Calculated properties

When ScGa (P4/mmm) is calculated with r²SCAN, the interband ε2 averaged over 800–2500 nm is 31.
When Zr2SnS6 (P-3m1, no. 164) (-3.6% isotropic strain within the (0001) plane) is calculated with rev-vdW-DF2, the average electron effective mass is 0.43 m₀.
We ran r2SCAN with HSE06 band edges on aluminum incorporated on the titanium sublattice in TiAs2O7 (C2/c, no. 15) (remark: further charges may be stable) and found that its zero-phonon line (ZPL) for electron capture at q = 0 is 3.35 eV, its Franck–Condon relaxation energy on electron trapping by the 0 charge state is 1.23 eV, its mean phonon energy ħω for electron capture at q = 0 is 71 meV, its S (Huang–Rhys, lower bound) for e⁻ capture at q = 0 is 17.3, its classical NMP barrier (e⁻ capture, initial charge state 0) is 0.92 eV and its emission peak energy for radiative electron capture in charge state 0 is 2.13 eV.
We ran r²SCAN on zinc-blende CuCl and found that its 3d-projected electron count per Cu site in the occupied bands is 9.9, its copper 3d band centre (filled states only, valence band top at zero) is -1.30 eV, its 3p-projected electron count per Cl site in the occupied bands is 5.6 and its chlorine 3p band centre (filled states only, valence band top at zero) is -5.67 eV.
We ran r²SCAN on Ba2AgGe (P21/m) and found that its free-carrier plasma energy without interband screening is 2.10 eV, its smallest principal Drude plasma energy ħω_p is 1.56 eV, its lowest plasmon frequency is 8.45 eV, its αs (opaque sample) is 56 %, its daylight transmittance of a 10 nm film is 38 % and its energy width ΔE of the hyperbolic window is 0.00 eV.
We ran r2SCAN+rVV10 on SrLaAsTe (R3m, no. 160) and found that its calculated min. direct gap is 1.50 eV and its calculated Eg (with SOC) is 0.94 eV.
When Pd5PtGe3 (Amm2, no. 38) is calculated with LDA, the cell volume per atom is 15 Å3/atom.
When inverse perovskite Sr3GeO (Pnma, no. 62) (uniaxially strained by +2.4% along [010]) is calculated with PET-OMat-S+D3(BJ) (machine-learned potential), the cell volume per atom is 26 Å3/atom. When unstrained Sr3GeO (Pnma) is measured, the volume is 25.73 Å³/atom (diffraction).
We ran r²SCAN on La2Pd3Ge2 (C2/m) and found that its distance between the nearest palladium and germanium atoms is 2.59 Å and its distance between the nearest lanthanum and germanium atoms is 3.09 Å.
We ran r²SCAN on Ni4Si3P (Pm, no. 6) (spin-orbit: if heavy) and found that its r2SCAN square-wire resistivity ρ (w = 8 nm, T = 300 K, any SOC correction included) is 23.5 μΩ cm.
We ran PBEsol on MgTiAu2Si2 (P-6m2) and found that its lowest optical phonon frequency at Γ (imaginary shown as negative) is 80.17 cm⁻¹.
We ran r²SCAN on BPSe4 (I-4, no. 82) and found that its energy above hull (E_hull) is 22 meV atom⁻¹, its E_coh is 3.42 eV atom⁻¹ and its density is 4.27 g/cc.
We ran r²SCAN on Pm3Al (P63/mmc, no. 194) and found that its shear modulus of elasticity is 26 GPa and its modulus of elasticity in tension is 65 GPa.
We ran r²SCAN on Ag2SiS3 (Cc) and found that its elastic modulus c11 is 68.8 GPa, its elastic modulus c12 is 45.6 GPa, its elastic modulus c13 is 41.3 GPa, its elastic modulus c22 is 102 GPa, its elastic modulus c23 is 49.2 GPa and its elastic modulus c33 is 92.0 GPa.
When CoPt7 (I4/mmm) is calculated with HSE06, the E_f is -0.2 eV atom⁻¹.
We ran r2SCAN+rVV10 shifted to the HSE06 gap on K2LiLuSb2 (Ibam, no. 72) and found that its na(589 nm) is 3.00, its real part of the refractive index for E ∥ b at 589 nm is 2.82 and its nc(589 nm) is 3.19.
We ran r²SCAN on HfNi5P4 (Immm) and found that its E_f is -0.7 eV atom⁻¹.
We ran HSE06 on a hydrogen interstitial defect in Ta4Co5As5 (I-4, no. 82) and found that its trap level Et − Ev (+/−) is 1.55 eV and its trap depth Ec − Et (+/−) is 0.34 eV.
We ran r2SCAN+rVV10 on the (010) Ba3SiS5 surface (Pnma, no. 62) (Ba-terminated, with S beneath, from the bulk band edges) and found that its surface ionization potential is 3.4 eV.
We ran r2SCAN+U on Na2BaCoV2O8 (P-3) and found that its average electron effective mass is 3.00 m₀.
We ran r2SCAN+rVV10 on GeP2S6 (R3, no. 146) and found that its average Ge Bader charge is 1.37 e, its average P Bader charge is 1.24 e and its average S Bader charge is -0.64 e.
When LaYCuSi3 (Fmmm, no. 69) is calculated with r²SCAN, the La 5d PDOS at EF (states/eV/La atom) is 0.61, the La 4f PDOS at EF (states/eV/La atom) is 0.051, the Y 4d PDOS at EF (states/eV/Y atom) is 0.55, the Cu 3d PDOS at EF (states/eV/Cu atom) is 0.066 and the Si 3p PDOS at EF (states/eV/Si atom) is 0.095.
When Pd14CuSn (Amm2, no. 38) is calculated with r²SCAN, the cell volume per atom is 15 Å3/atom.
When LaMgInTe3 (Cmcm, no. 63) is calculated with r2SCAN+rVV10, the electron effective mass me* along the a direction is 0.45 m₀, the effective electron mass in the b direction is 0.72 m₀ and the electron effective mass along [001] is 1.2 m₀.
When Sc2Zr6AsP3 (Amm2, no. 38) is calculated with PET-OMAD-S (machine-learned potential), the E_f is -1.1 eV atom⁻¹.
When Ti4Fe2Ga5 (P2/m, no. 10) is calculated with r²SCAN, the magnetic ordering temperature in the mean-field approximation is 502 K, the paramagnetic Curie–Weiss temperature is 502 K and the width of the magnon spectrum is 348 meV.
We ran r2SCAN+rVV10 on Sr4Bi3 (I-43d) and found that its shear modulus of elasticity is 16.4 GPa, its modulus of elasticity in tension is 42.3 GPa, its negative ratio of transverse to axial strain is 0.29, its density is 6.29 g/cc, its bulk modulus under hydrostatic loading is 33.1 GPa and its universal anisotropy is 0.56.
When Sc2Pt5Zn (Pbam) is calculated with r²SCAN, the ħω_p is 2.19 eV, the r.m.s. Fermi speed is 5.81 ×10⁵ m/s, the resistivity–mean free path product (ρλ) is 62.0 ×10⁻¹⁶ Ω m², the ħω_p,min is 2.03 eV, the largest intraband plasma frequency is 2.31 eV and the product of resistivity and electron mean free path along the most favourable axis is 56.4 ×10⁻¹⁶ Ω m².
When Hf2S (P63/mmc, no. 194) (-2.4% isotropic strain within the (10-10) plane) is calculated with PBEsol, the lowest optical phonon frequency at Γ (imaginary shown as negative) is 77.00 cm⁻¹.
When Cd4ZnS5 (I-4m2) (-0.8% biaxial strain in the (001) plane) is calculated with r²SCAN (remark: doubtful), the Im(ñ) at 589 nm is 0.250.
We ran r2SCAN+rVV10 with HSE06 band edges on Nb on Te's site in Cs2TeI6 (Fm-3m) and found that its zero-phonon line (ZPL) for electron capture at q = +1 is 0.97 eV, its Franck–Condon relaxation energy on electron trapping by the +1 charge state is 0.25 eV, its mean phonon energy ħω for electron capture at q = +1 is 11 meV, its S (Huang–Rhys, lower bound) for e⁻ capture at q = +1 is 23.1, its classical NMP barrier (e⁻ capture, initial charge state +1) is 0.52 eV and its emission peak energy for radiative electron capture in charge state +1 is 0.72 eV.
We ran PBEsol on the (11-20) ScAu2AgGa2 surface (P-3m1, no. 164) (6.7-Å-thick slab) and found that its density of states N(E) averaged over approximately EF ± 0.2 eV is 0.546 states/eV per atom.